Simulation summary

Within DFT (LDA), aluminium (Al) is found to have a direction-averaged CLTE at room temperature of 19.80 ppm/K, a Gruneisen gamma at room temperature of 2.079, a CP(T = 300 K) of 23.85 J/(mol K) and a S_298.15 of 26.87 J/(mol K). When Al (Fm-3m) is measured, the linear thermal expansion coefficient is 23.5 10⁻⁶/K (fcc, 273 to 373 K), the Grüneisen parameter is 2.2 (295 K, from tabulated expansion), the heat capacity is 5.82 cal/(mol K) (face-centered cubic) and the standard entropy is 28.3 J/(mol K) (fcc, 298 K).
Within DFT-PBE, antifluorite sodium monoxide (Na2O) is found to have a direction-averaged CLTE at room temperature of 27.88 ppm/K, a Gruneisen gamma at room temperature of 1.497, a CP(T = 300 K) of 69.81 J/(mol K) and a S_298.15 of 77.01 J/(mol K). Measurements on Na2O (Fm-3m) find a heat capacity of 69.1 J/(mol K) (298 K) and a standard entropy of 75.06 J/(mol K) (298.15 K).
ordered Li₂Te₀.₂₅S₀.₇₅ (Pm3̄m) was studied in PET-OMAD-S (machine-learned potential), where its direction-averaged CLTE at room temperature equals 29.53 ppm/K, its Gruneisen gamma at room temperature equals 1.473, its CP(T = 300 K) equals 66.78 J/(mol K) and its S_298.15 equals 68.97 J/(mol K).
Within DFT-PBE, rocksalt lead monoselenide (PbSe) is found to have a direction-averaged CLTE at room temperature of 23.56 ppm/K, a Gruneisen gamma at room temperature of 2.436, a CP(T = 300 K) of 51.78 J/(mol K) and a S_298.15 of 104.58 J/(mol K). When it is measured, the linear thermal expansion coefficient is 19.4 10⁻⁶/K (298 K), the Grüneisen parameter is 1.65 (NaCl type), the heat capacity is 50.2 J/(mol K) (cubic, 298 K) and the standard entropy is 24.5 cal/(mol K) (NaCl type, 298 K).
nickel disilicide (NiSi2) (Fm3̄m) was studied in PET-OMAD-S (machine-learned potential), where its direction-averaged CLTE at room temperature equals 11.48 ppm/K, its Gruneisen gamma at room temperature equals 1.971, its CP(T = 300 K) equals 65.55 J/(mol K) and its S_298.15 equals 64.17 J/(mol K). In the lab, it shows a linear thermal expansion coefficient of 12.06 10⁻⁶/K and a standard entropy of 65.3 J/(mol K) (298 K).
Within PET-OMAD-S (machine-learned potential), CsCl-type LuHg is found to have a direction-averaged CLTE at room temperature of 17.14 ppm/K, a Gruneisen gamma at room temperature of 2.189, a CP(T = 300 K) of 51.04 J/(mol K) and a S_298.15 of 107.58 J/(mol K).
Within DFT-PBEsol, La2SbP (P4/mmm) is found to have a direction-averaged CLTE at room temperature of 11.37 ppm/K, a Gruneisen gamma at room temperature of 1.694, a CP(T = 300 K) of 97.92 J/(mol K) and a S_298.15 of 156.84 J/(mol K).
Within DFT-PBEsol, rutile tin(IV) oxide (SnO2) is found to have a direction-averaged CLTE at room temperature of 3.726 ppm/K, a Gruneisen gamma at room temperature of 0.815, a CP(T = 300 K) of 56.64 J/(mol K) and a S_298.15 of 55.23 J/(mol K). In experiments on SnO2 (P42/mnm), the linear thermal expansion coefficient is 3.76 10⁻⁶/K (295 to 923 K), the Grüneisen parameter is 0.88, the heat capacity is 52.59 J/(mol K) (cassiterite, 298 K) and the standard entropy is 49.04 J/(mol K) (tetragonal, 298 K).